First-principles data

When a H-on-O substitution in La<sub>3</sub>SnO<sub>2</sub> [I4/mmm, #139] (1 in every 10 substituted) is calculated with DFT-PBEsol, the DOS within ~0.4 eV of E<sub>F</sub> is 0.502 states/eV per atom.
We ran DFT (r2SCAN) on the H interstitial in Sc<sub>4</sub>InN<sub>3</sub> [P6<sub>3</sub>/mmc, #194] and found that its binding energy for single-H insertion is 0.07 eV, its relaxation volume Ω<sub>rel</sub> of an interstitial hydrogen atom is 2.5 Å³ and its M<sub>tot</sub>(host cell + one H atom) − M<sub>tot</sub>(host cell) is 0.00 Bohr magnetons.
We ran DFT (r2SCAN) on SrAl<sub>2</sub>Te<sub>4</sub> [P4/nbm, #125] and found that its m<sub>h</sub>* (harmonic average over directions) is 0.573 mₑ.
When a random alloy of NiW0.5Mo0.5O4 [P2/c] is calculated with r2SCAN+U, the average tungsten–oxygen nearest-neighbour (NN) separation is 1.94 Å and the average molybdenum–oxygen nearest-neighbour (NN) separation is 1.94 Å.
When K2PbCeS4 [P2/m] is calculated with r2SCAN+rVV10, the mean K Bader volume is 21.3 Å³, the mean Pb Bader volume is 24.7 Å³, the mean Ce Bader volume is 19.0 Å³ and the mean S Bader volume is 33.3 Å³.
We ran r2SCAN+rVV10 with HSE06 band edges on Fm-3m BaS(100) on Fm-3m CaS(100) and found that its hole barrier from BaS into CaS is 0.0500 eV and its electron barrier from CaS into BaS is -0.280 eV.
We ran r2SCAN+rVV10 on AgCuHgSnTe<sub>4</sub> [I-4, #82] and found that its density ρ is 6.61 g cm⁻³, its formation energy ΔE<sub>cp</sub> relative to the most competing phases is 10 meV atom⁻¹ and its cohesive energy per atom is 2.85 eV per atom.
When Ca<sub>2</sub>PI [R-3m, #166] is calculated with r2SCAN+rVV10, the mean Ca Bader volume is 14.7 Å³, the mean P Bader volume is 39.9 Å³ and the mean I Bader volume is 47.6 Å³.
When holes in chalcopyrite LiAlTe<sub>2</sub> is calculated with r2SCAN with spin–orbit coupling, the thermoelectric power at 600 K and a carrier density of 1e+18 cm⁻³ is 599 μV K⁻¹, the thermoelectric power at 600 K and a carrier density of 1e+19 cm⁻³ is 404 μV K⁻¹, the thermoelectric power at 600 K and a carrier density of 1e+20 cm⁻³ is 230 μV K⁻¹ and the thermoelectric power at 600 K and a carrier density of 1e+21 cm⁻³ is 98 μV K⁻¹.
When Sn(PF6)2 [Pa-3] is calculated with HSE06+D3, the net magnetic moment μ is 0.00 Bohr magnetons per atom.
We ran r2SCAN+rVV10 on CdTe(110) on an InGaSb<sub>2</sub>(100) [zincblende (110)] substrate and found that its interface separation work (W<sub>sep</sub>) is 0.94 J m⁻², its shortest cross-interface distance d<sub>min</sub> is 2.77 Å and its dipole at the interface is 0.08 eV.
When cubic TiBr<sub>4</sub> is calculated with r2SCANh, the heat of formation is -1.41 eV per atom. In experiments on it, the formation enthalpy is -616.5 kJ/mol (powder, 298.15 K, calorimetry of the direct reaction of titanium with bromine).